Compound	Symmetry	Functional	Result	experimental value
Li3ScCl6	P63/mcm	r2SCAN+rVV10	shear modulus 16 GPa; Young's modulus 40 GPa	-
tetragonal CuHf₃Zn₂	P4/mmm	DFT (r2SCAN)	shear modulus 46.7 GPa; Young's modulus 125 GPa; Poisson's ratio 0.34; density 11.6 g/cm^3; incompressibility K 127 GPa; universal anisotropy index (5G_V/G_R + K_V/K_R − 6) 1.6	-
cubic AlNi₄U	F4̄3m	DFT (LDA)	shear modulus 70 GPa; Young's modulus 188 GPa	-
tetragonal Mn₂Si₂Sr	I4/mmm	DFT (r2SCAN)	shear modulus 60.3 GPa; Young's modulus 139 GPa; Poisson's ratio 0.16; density 4.43 g/cm^3; incompressibility K 67.3 GPa; universal anisotropy index (5G_V/G_R + K_V/K_R − 6) 0.11	-
CuCdAlS3	C2221	r2SCAN+rVV10	shear modulus 27 GPa; Young's modulus 72 GPa	-
Ti5B9C	Amm2	DFT (r2SCAN)	shear modulus 254.4 GPa; Young's modulus 579 GPa	-
hexagonal Ir₃Mn	P6₃/mmc	DFT (r2SCAN)	shear modulus 132 GPa; Young's modulus 342 GPa; Poisson's ratio 0.30; density 18.9 g/cm^3; incompressibility K 281 GPa; universal anisotropy index (5G_V/G_R + K_V/K_R − 6) 0.32	-
tetragonal ordered Mg₀.₅Zn₀.₅Se	P4̄m2	r2SCAN+rVV10	shear modulus 21.8 GPa; Young's modulus 58.1 GPa; Poisson's ratio 0.33; density 4.25 g/cm^3; incompressibility K 58.5 GPa; universal anisotropy index (5G_V/G_R + K_V/K_R − 6) 0.97	-
cubic strontium manganese trioxide	Pm3̄m	r2SCAN+U	shear modulus 129 GPa; Young's modulus 314 GPa; Poisson's ratio 0.22; density 5.78 g/cm^3; incompressibility K 189 GPa; universal anisotropy index (5G_V/G_R + K_V/K_R − 6) 0.03	SrMnO3 (4-layer polytype, P63/mmc): bulk modulus = 115.6 GPa (powder, synchrotron XRD in diamond anvil cell)
tetragonal In₈RhSc₂	P4/mmm	DFT (r2SCAN)	shear modulus 31.2 GPa; Young's modulus 82.2 GPa; Poisson's ratio 0.32; density 7.59 g/cm^3; incompressibility K 74.7 GPa; universal anisotropy index (5G_V/G_R + K_V/K_R − 6) 0.13	-
orthorhombic AuLaO₂	Immm	DFT (r2SCAN)	shear modulus 27.1 GPa; Young's modulus 73.5 GPa; Poisson's ratio 0.36; density 8.16 g/cm^3; incompressibility K 77.8 GPa; universal anisotropy index (5G_V/G_R + K_V/K_R − 6) 2.1	-
orthorhombic Nb₅Ta	Cmmm	DFT (r2SCAN)	shear modulus 32.2 GPa; Young's modulus 91.2 GPa; Poisson's ratio 0.42; density 9.91 g/cm^3; incompressibility K 180 GPa; universal anisotropy index (5G_V/G_R + K_V/K_R − 6) 1.4	-